DFT results

At the r²SCAN level, Ba2Pd5Sn4 (Fmmm) shows a reflectivity for light of wavelength 450 nm of 39 %, a reflectivity for light of wavelength 550 nm of 46 %, a reflectivity for light of wavelength 633 nm of 48 % and a reflectivity for light of wavelength 650 nm of 48 %.
At the r²SCAN level, Mn2NiGaC (P4/mmm) shows an ωp of 2.34 eV, a vF,rms of 2.33 ×10⁵ m/s, a bulk resistivity × electron mean free path of 24.8 ×10⁻¹⁶ Ω m², a minimum plasma frequency of 1.84 eV, a highest plasma frequency ωp in any direction of 2.55 eV and a ρλ along the most favorable axis of 22.4 ×10⁻¹⁶ Ω m².
According to HSE, B vacancy in Ag3BO3 (R-3c) (remark: further charges may be stable) has an E(0/-) - E_VBM of 1.37 eV and an E_CBM - E(0/-) of 0.85 eV.
At the MVS level, Cl6 K2 La1 Rb1 (R3, no. 146) ([0001] axis strained uniaxially by +1.5%) shows a calculated band-gap energy of 5.5 eV.
At the rVV10 level, Br3 Cl1 Pt1 (Cc, no. 9) shows a frequency of the lowest Γ-point optical mode (negative values denote imaginary frequencies) of 40.36 1/cm.
According to r²SCAN, O1 Pd2 Y4 (I4/mmm, no. 139) has an electric field gradient Vzz at O of 2.71 ×10²¹ V/m², an O quadrupolar asymmetry parameter ηQ of 0.00, an abs(CQ) for O of 1.68 MHz and a highest zero-field quadrupole resonance frequency of the O nuclei of 0.503 MHz.
At the r²SCAN level, Ge4 Ru2 Y3 (C2/m, no. 12) shows an ωp of 2.81 eV, a vF,rms of 3.62 ×10⁵ m/s, a bulk resistivity × electron mean free path of 24.0 ×10⁻¹⁶ Ω m², a minimum plasma frequency of 1.99 eV, a highest plasma frequency ωp in any direction of 3.14 eV and a ρλ along the most favorable axis of 18.7 ×10⁻¹⁶ Ω m².
According to r²SCAN+rVV10, Br3 Cs1 Pb1 (P4/mbm, no. 127) has a volume of 40 Å^3/atom. Measurements on Br3 Cs1 Pb1 (Pnma) find a volume of 39.66 Å³/atom (293 K, diffraction).
At the r²SCAN level, La2Zn5Si3 (P-4m2) shows a real part of the dielectric constant at a wavelength of 633 nm of -8.0 and an absorptive part ε2 of the complex permittivity for 633 nm light of 29.
At the r²SCAN+rVV10 with HSE06 band edges level, C2/m Ni3Sn4(100) on I41/amd TiO2(112) (remark: this method failed a lab check: a barrier's change between two metals on one substrate) shows an n-type Schottky barrier of 0.25 eV and a p-type Schottky barrier of 3.35 eV.
According to r²SCAN+rVV10, the (100) face of Ba3 In1 P3 (Pnma, no. 62) (P termination above Ba) has a specific surface energy of 0.5 J m⁻².
According to HSE, a Cd-on-Si substitution (Cd(Si)) in glassy silicon-oxygen (33.3 at.% Si and 66.7 at.% O) (remark: this method missed its lab check; a learned potential made the glass; HSE06 spreads holes too much in silica) has a standard deviation of the vertical -1 → 0 trap level above the valence band edge, taken over sites of 0.17 eV, a standard deviation of the vertical -1 → -2 trap level above the valence band edge, taken over sites of 0.85 eV and a standard deviation of the vertical -2 → -1 trap level above the valence band edge, taken over sites of 0.25 eV.
At the PET-MAD-S 1.6 (machine-learned potential) level, Ag1 Al3 Cu1 La1 (P6̄m2, no. 187) (remark: without LO-TO splitting) shows a highest phonon wavenumber at q = 0 (without LO–TO splitting) of 360 1/cm.
At the r²SCAN level, CaPtGa4 (Cmcm) shows an interband part of Im ε(ω) at a photon energy of 3 eV of 13 and an interband part of Im ε(ω) at a photon energy of 5 eV of 6.3.
According to r²SCAN, Ag2HgSiTe4 (Pmn21) has a volume of 32 Å^3/atom.
According to r²SCAN with HSE06 band edges, the AlN(0001)/YB₁₂ interface (remark: this method failed its lab check) has an n-type Schottky barrier of 4.04 eV and a p-type Schottky barrier of 1.57 eV.
According to r²SCAN, Ta1 W7 (P4/mmm, no. 123) has a real part of the dielectric constant at a wavelength of 633 nm of -0.94 and an absorptive part ε2 of the complex permittivity for 633 nm light of 25.
At the GGA-PBEsol level, Co1 Cu1 Mo2 (Pmm2, no. 25) shows a calculated band-gap energy of 0.0 eV.
According to GGA-PBEsol, the (100) face of Pd1 Rb2 S1 Se1 (Cmc2₁, no. 36) (film 7.4 angstroms in thickness) has a surface electron affinity χ of 2.2 eV.
At the r²SCAN level, Ge2 Hf2 Ta1 V1 (Immm, no. 71) shows an interband part of Im ε(ω) at a photon energy of 0.5 eV of 39, an interband part of Im ε(ω) at a photon energy of 0.75 eV of 34, an interband part of Im ε(ω) at a photon energy of 1 eV of 31, an interband part of Im ε(ω) at a photon energy of 1.25 eV of 29, an interband part of Im ε(ω) at a photon energy of 1.5 eV of 25 and an interband part of Im ε(ω) at a photon energy of 2 eV of 23.
At the r²SCAN level, LaIrCd (Cmcm) shows a density of electronic states at εF of 0.48 per eV per atom.
At the r²SCAN level, O8 Sr2 Te3 (C2/c, no. 15) shows a constant-volume specific heat capacity at 298 K of 0.378 J/(g K).
At the r²SCAN level, In4 Pt3 Rh1 Sr2 (P4̄m2, no. 115) shows an absorption cross section per unit volume of a small sphere in water from 400 to 700 nm of 27 μm²/μm³ and an absorption cross section per unit volume of a small sphere in water from 700 to 1350 nm of 5.1 μm²/μm³.
At the r²SCAN level, Al1 Mn1 S7 Sm3 (P6₃, no. 173) shows an electron effective mass m* of 2.80 mₑ.
At the r²SCAN level, Ce4 N2 S3 (C2/m, no. 12) shows a density of electronic states at εF of 0.65 per eV per atom.
At the r²SCAN level, Au1 Cu1 Mg3 Pd1 Y3 (P6̄, no. 174) shows a CIELAB lightness of 84, a redness (a*) of -4, a CIE b* of 9 and a CIELAB chroma C* of 10.
According to r²SCAN, Ag1 Sc1 Se3 Sr1 (P2₁/m, no. 11) has a phonon free energy Fph(50 K) of 23 meV atom⁻¹, a phonon free energy Fph(100 K) of 18 meV atom⁻¹, a phonon free energy Fph(200 K) of -7 meV atom⁻¹, a phonon free energy Fph(298 K) of -43 meV atom⁻¹, a phonon free energy Fph(600 K) of -197 meV atom⁻¹ and a phonon free energy Fph(1000 K) of -461 meV atom⁻¹.
At the r²SCAN level, Au1 Ca5 Pb4 (P4/mmm, no. 123) shows an unscreened Drude ħω_p of 5.83 eV, a minimum Drude plasma frequency over polarization directions of 2.17 eV, a lowest plasmon energy ħω_pl of 11.03 eV, a localized surface plasmon resonance quality factor −ε1/ε2 at 633 nm of 1.1, a fraction of incident sunlight absorbed by an opaque specimen of 30 % and a VLT (10 nm film) of 49 %.
At the r²SCAN level, Al4 Au3 Ca2 Mg1 (P4̄m2, no. 115) shows a worst-axis ρ0λ of 15.9 ×10⁻¹⁶ Ω m².
At the r²SCAN level, MgSnTeO6 (P-31c) shows a one-dimensional rms displacement of Mg atoms at 298 K of 0.069 Å, a one-dimensional rms displacement of Sn atoms at 298 K of 0.053 Å, a one-dimensional rms displacement of Te atoms at 298 K of 0.048 Å and a one-dimensional rms displacement of O atoms at 298 K of 0.069 Å.
According to HSE, Gd1 In1 Se1 Te1 (R3m, no. 160) has a calculated smallest direct band-gap energy Eg,dir of 0.74 eV and a calculated Eg^SOC of 0.70 eV.
According to r²SCAN, Co3 Si1 U2 (P6₃/mmc, no. 194) has a CIELAB lightness of 82, a redness (a*) of 1, a CIE b* of 3 and a CIELAB chroma C* of 3.